monoclinic KLiZnO2 [C2/m], (001) facet by r²SCAN+rVV10 → surface energy 0.55 J/m2
marcasite-type ruthenium diantimonide by B3LYP → computed band gap 0.95 eV; vs experimental value: band gap = 0.29 eV (marcasite, single crystal, electrical resistivity)
rhombohedral Ni3ZnGa3 [R-3m] by DFT (r2SCAN) → mean Bader basin volume (Ni) 12.7 Å³, mean Bader basin volume (Zn) 12.6 Å³, mean Bader basin volume (Ga) 13.8 Å³
AlPO4 [P21] by DFT (r2SCAN) (remark: signs depend on the cell's orientation) → piezoelectric stress coefficient (e14) 0.01 C/m², piezoelectric stress coefficient (e16) 0.05 C/m², piezoelectric stress coefficient (e21) 0.14 C/m², piezoelectric stress coefficient (e22) -0.14 C/m², piezoelectric stress coefficient (e23) 0.03 C/m², piezoelectric stress coefficient (e25) -0.03 C/m²
orthorhombic Ag2ScAlSe4 [Pmn2_1] by r²SCAN+rVV10 (remark: without LO-TO splitting) → top optical phonon 364 cm-1
ScAl3 on Si(110) by r²SCAN with HSE06 band edges (remark: this method failed its lab check) → electron barrier 0.35 eV, hole barrier 0.77 eV
orthorhombic Cu2CdHfSe2Te2 [Fmm2], (001) plane strained biaxially by +1%, remaining dimensions unchanged by DFT (PBEsol) → energy relative to the unstrained cell 1.997 meV/atom, mean in-plane stress, positive in tension 1.193 GPa
orthorhombic Mn5Ir [Cmmm] by DFT (r2SCAN) → states at Fermi level with spin-orbit coupling 0.39 per eV per atom, cohesive energy with spin-orbit coupling 3.98 eV/atom
rhombohedral CdInPS [R3m] by r²SCAN+rVV10 → gap slope with pressure 56.3 meV/GPa, computed gap slope with log volume -3.75 eV, computed least direct gap slope with log volume -3.75 eV, hydrostatic bulk modulus 66.5 GPa
LaVS4 [I41/a] by GW (G0W0 from r²SCAN) → computed smallest direct gap 1.902 eV
cubic MoSBr [F-43m] by DFT (r2SCAN) → bulk over shear modulus 1.60, longitudinal sound speed 4.42 km/s, transverse sound speed 2.58 km/s, mean sound speed 2.87 km/s, Debye temperature 309 K, minimum lattice thermal conductivity 0.70 W/(m K)
Sr4PtZr3O12 [P-1] by DFT (r2SCAN) → elastic constant (C24) 4.0 GPa, elastic constant (C25) 5.7 GPa, elastic constant (C26) -1.8 GPa, elastic constant (C34) 9.2 GPa, elastic constant (C35) -6.2 GPa, elastic constant (C36) -2.4 GPa